Computed values

DFT-r2SCAN run on VMnAl in P3m1, trigonal finished: nearest neighbours (V–Mn) = 2.54 Å, nearest neighbours (Mn–Al) = 2.61 Å
B3LYP run on SbF3 in Ama2 finished: volume = 18 Å³ per atom [expt.: volume = 16.76 Å³/atom (diffraction)]